DFT results

| Formula | Symmetry | System | Functional | Volume [Å3/atom] | experiment |
|---|---|---|---|---|---|
| Sr3CoZnO6 | R-3c, #167 | no spin | PBEsol | 13 | Sr3CoZnO6 (R-3c): volume 13.04 Å³/atom (295 K, diffraction) |
| Ta3TiV6W2 | R3m, #160 | - | r2SCAN | 15 | - |
| K3CoCl5 | I4/mcm, #140 | - | r2SCAN+U+rVV10 | 27 | - |
| RhPt5 | P4/mmm, #123 | no spin | r2SCAN | 15 | - |